Calculated properties

| Formula | Space group | System | Functional | Result | experimental value |
|---|---|---|---|---|---|
| Ba<sub>x</sub>Ca<sub>1−x</sub>ZrO<sub>3</sub> (x = 0.5)/SrHf<sub>x</sub>Ti<sub>1−x</sub>O<sub>3</sub> (x = 0.5) heterojunction on a (001) SrHf<sub>0.5</sub>Ti<sub>0.5</sub>O<sub>3</sub> substrate | - | - | a dielectric-dependent hybrid+SOC | VBM of Ba<sub>0.5</sub>Ca<sub>0.5</sub>ZrO<sub>3</sub> relative to SrHf<sub>0.5</sub>Ti<sub>0.5</sub>O<sub>3</sub> -0.284 eV; theoretical bandgap of Ba<sub>0.5</sub>Ca<sub>0.5</sub>ZrO<sub>3</sub> 5.480 eV; theoretical bandgap of SrHf<sub>0.5</sub>Ti<sub>0.5</sub>O<sub>3</sub> 4.728 eV | - |
| orthorhombic chromium(III) oxide chloride | Pmmn | - | HSE06 | theoretical electronic band gap 3.3 eV | band gap = 2.8 eV |
| YbHfIr2 | P4/mmm | - | r²SCAN | magnetic moment on the ytterbium atom 0.41 μB | - |
| monoclinic K2 O6 Pd1 Rh2 | C2/m | - | r²SCAN | distance to the convex hull 0.0 meV/atom; atomisation energy per atom 4.22 eV/atom; density ρ 5.41 g cm⁻³ | - |
| monoclinic Pt1 S2 Se1 Sn1 Te1 | C2/m | uniaxial [010] strain of -2.4% | rVV10 | elastic strain energy 3.688 meV/atom; uniaxial stress (+ tensile, − compressive) -2.041 GPa | - |
| tetragonal Ag2 Au1 Sr5 | I4/mcm | - | r²SCAN | K<sub>0</sub> 27 GPa | - |
| Hf<sub>x</sub>Zr<sub>1−x</sub>Se<sub>2</sub> (x = 0.111) | P-3m1 | chemically disordered alloy | HSE06 | theoretical E<sub>g</sub>^SOC 0.83 eV; theoretical min. direct E<sub>g</sub> (sampled k-points) 1.84 eV; theoretical band-gap bowing 0.08 eV | - |
| orthorhombic Ga1 Ni1 Rh3 | Cmcm | - | r²SCAN | magnetization M 0.2 Bohr magnetons per atom | - |
| cubic Ag3 Se4 Ta1 | P-43m | - | r²SCAN | lowest ω<sub>opt</sub>(Γ) (< 0 if imaginary) 35.71 cm⁻¹; mean phonon thermal conductivity κ<sub>ph</sub> at a temperature of 300 K 1.927 W/(m·K); average lattice thermal conductivity of the isotopically pure crystal at 300 K 1.934 W/(m·K) | - |
| Mn2Ga2Se5 | P-3m1 | at 600 K | r²SCAN+rVV10 | cubic anharmonic force as a percentage of the harmonic force at classical thermal displacements 30; 4ph percentage of the scattering rate of heat-carrying modes 17; percent of lattice heat conduction due to interband phonon tunneling 13 | - |
| rhombohedral La3 Y2 | R-3m | - | r²SCAN | saturation magnetization 0.047 T; Fermi-level spin polarization 8 % | - |
| rhombohedral cadmium dichloride | R-3m | 2D form, thickness of 3 layers | r²SCAN+D3(BJ) | theoretical lowest direct bandgap 4.368 eV | bulk CdCl2 (R-3m): band gap = 6.4 eV (single crystal, near-normal-incidence reflectance) |